First-principles data

1. cubic Ag4BiSb (space group F-43m, #216), neutral missing silver atom (v_{Ag}), vs. pure elements, 24 atoms/cell: LDA (remark: doubtful: it includes the strain energy of another functional's geometry) E_form 1.2 eV
2. B_Si at the Ti3SiC2(0001)/4H-SiC(0001) interface, 3.05×10¹⁴ atoms/cm²: r²SCAN (remark: a lone dopant may differ; an idealized interface; this method failed its lab check on Si and Ge) ΔE(X_Si, 4H-SiC bulk) vs. main interface site 1.82 eV, substitutional site energy at Si in the fifth 4H-SiC atomic layer from the interface, measured from the main interface site 1.38 eV, ΔE for Si-site substitution in atomic layer 3 of 4H-SiC, relative to the main interface site 0.98 eV, ΔE for Si-site substitution in atomic layer 1 of 4H-SiC, referenced to the main interface site 0.00 eV, energy change on moving the impurity from the main interface site to the Si site in the bulk of Ti3SiC2 1.11 eV
3. Nb3V3Sb2 (space group R32): r²SCAN (remark: metallic, and in good metals electrons carry most of the heat) ratio of bulk modulus to shear modulus 2.16, longitudinal sound velocity 5.89 km s⁻¹, shear-wave speed c_s 3.15 km s⁻¹, mean sound speed 3.52 km s⁻¹, T_D 410 K, lower limit of lattice thermal conductivity 1.0 W m-1 K-1
4. Pu(BH4)2 (space group R-3m): r²SCAN Pu RMS displacement per axis at 0 K 0.036 Å, B RMS displacement per axis at 0 K 0.072 Å, H RMS displacement per axis at 0 K 0.147 Å
5. monoclinic Na3MnF7 (space group Cm, #8): r2SCAN+U E_VBM − E_VBM(opposite spin) 0.01 eV, E_CBM(opposite spin) − E_CBM 0.86 eV
6. Ta2Co3NiSi4 (space group P-4m2): LDA (remark: doubtful) average DOS within approximately ±0.2 eV of the Fermi level 0.569 states/eV per atom, Hill-averaged shear modulus G_H 108.4 GPa, Hill Young's modulus E_H 282.7 GPa, single-crystal elastic constant C11 351.8 GPa, single-crystal elastic constant C12 180.3 GPa, single-crystal elastic constant C13 177.2 GPa
7. triclinic Ag3(NO3)2(SCN) (space group P-1, #2): r²SCAN energy separation ΔE to the next valence band 0.10 eV
8. rhombohedral Li7TaO6 (space group R3, #146): r²SCAN temperature derivative of the valence band maximum energy at 300 K without thermal expansion 0.42 meV/K, zero-point renormalization of the valence band maximum at fixed lattice parameters 357 meV, phonon-induced shift of the valence band top at T = 300 K in a fixed cell 421 meV
9. cubic FeCoRuGe (space group F-43m, #216), periodic 1/1 multilayer: LDA total magnetic moment per atom 1.2 μB/atom; vs lab value: FeCoRuGe (F-43m): saturation moment per atom = 1.25 μB (5 K, isothermal magnetisation)
10. cubic Bi5S8 (space group F-43m, #216): r2SCAN+rVV10 Bi–S nearest-neighbor distance 2.59 Å
11. Sc2GaSi2 (space group P4/mbm): PET-OMat-S (machine-learned potential) frequency of the lowest Γ-point optical mode (negative values denote imaginary frequencies) 73.63 1/cm
12. tetragonal MgBe2HgTe4 (space group P-42m, #111): MACE-MPA-0 (machine-learned potential) Hill-averaged shear modulus G_H 20.99 GPa, Hill Young's modulus E_H 55.03 GPa, max. Γ phonon freq. (computed cell) 460.0 1/cm, Poisson's ratio (Hill) 0.311, polycrystalline longitudinal elastic wave velocity v_l 3.749 km s⁻¹, S-wave velocity of the polycrystalline material 1.963 km s⁻¹